DFT results

- AgGa (Pm): the learned potential PET-MAD, at its own relaxed structure and not DFT's volume in a learned potential, at its own relaxed structure 17.61 Å³ per atom, formation energy in a learned potential, at its own relaxed structures 0.056 eV per atom, energy above rivals in a learned potential, at its own relaxed structures 63 meV per atom [experimental value: AgGa (Pm-3m): volume = 15.94 Å³/atom (diffraction)]